First-principles data

According to HSE06@PBE, CaAl2Si2-type Cd2BaAs2 (space group P-3m1) has a computed bandgap energy of 0.93 eV. In the lab, Cd2BaAs2 (P-3m1) shows a band gap of 0.73 eV (powder, photoluminescence).